Simulation summary

Formula	Symmetry	System	observed	Theory	Mean atomic volume [Å^3/atom]
W8Os2C7	R-3m, #166	-	-	GGA-PBEsol	11.0
SrHCl (strontium hydride chloride)	P4/nmm, #129	-	volume = 19.55 Å³/atom (diffraction)	GGA-PBEsol	18.9
HfSiC2	P3m1	-	-	SevenNet-l3i5+D3(BJ) (machine-learned potential)	13.3
CsMgBr3 (cesium magnesium bromide)	Pm-3m, #221	-	-	r2SCAN meta-GGA	31.3
2H-aluminum nitride	-	at 3 GPa	AlN (P63mc) at ambient pressure: volume = 10.43 Å³/atom (diffraction)	GGA-PBEsol	10.3
AlInGa2Sb4	P-4m2, #115	-	-	PET-MAD-S 1.6 (machine-learned potential)	30.5
CsAlSiO4	F-43m, #216	-	CsAlSiO4 (Pna21): volume = 16.22 Å³/atom (diffraction)	r2SCAN meta-GGA	16.8
ZrSnB2	P3m1	-	-	r2SCAN meta-GGA	14.5
K2(BF4)(HF2)	R3m, #160	-	-	r²SCAN+rVV10	13.6
VTaCO	P-6m2, #187	-	-	r2SCAN meta-GGA	11.7
ordered Ta0.5Nb0.5S2	R3m, #160	-	-	r²SCAN+rVV10	19.7
Ti2BeB4	Immm, #71	-	-	r2SCAN meta-GGA	9.2
Li3Cu4NbO8	C2/m	+2.4% uniaxial strain along [001]	-	GGA-PBEsol	9.6
wurtzite indium nitride	P63mc, #186	-	volume = 15.39 Å³/atom (diffraction)	TPSS	16.0
Ti2Al5Si	P-4m2, #115	-	-	GGA-PBE	15.4
CoAl3	P4/mmm	-	-	DFT-LDA	13.4
PbTe2	P3m1, #156	-	-	r2SCAN meta-GGA	34.7
UPdGa5	P4/mmm, #123	-	-	r2SCAN meta-GGA	18.4
Nowotny–Juza lithium zinc nitride	-	-	volume = 9.67 Å³/atom (diffraction)	DFT-LDA	9.1
Rb2Pb2S3	C2/m, #12	-	-	GGA-PBE	37.5
zinc-blende aluminum arsenide	-	at 0.5 GPa	AlAs (F-43m) at ambient pressure: volume = 22.67 Å³/atom (diffraction)	GGA-PBEsol	22.8
HfNbSb	Pnma, #62	-	-	r2SCAN meta-GGA	20.6
CsFeO2	P41212	-	-	GGA-PBE	18.9
ScTiN2	Fd-3m, #227	-	-	r2SCAN meta-GGA	10.3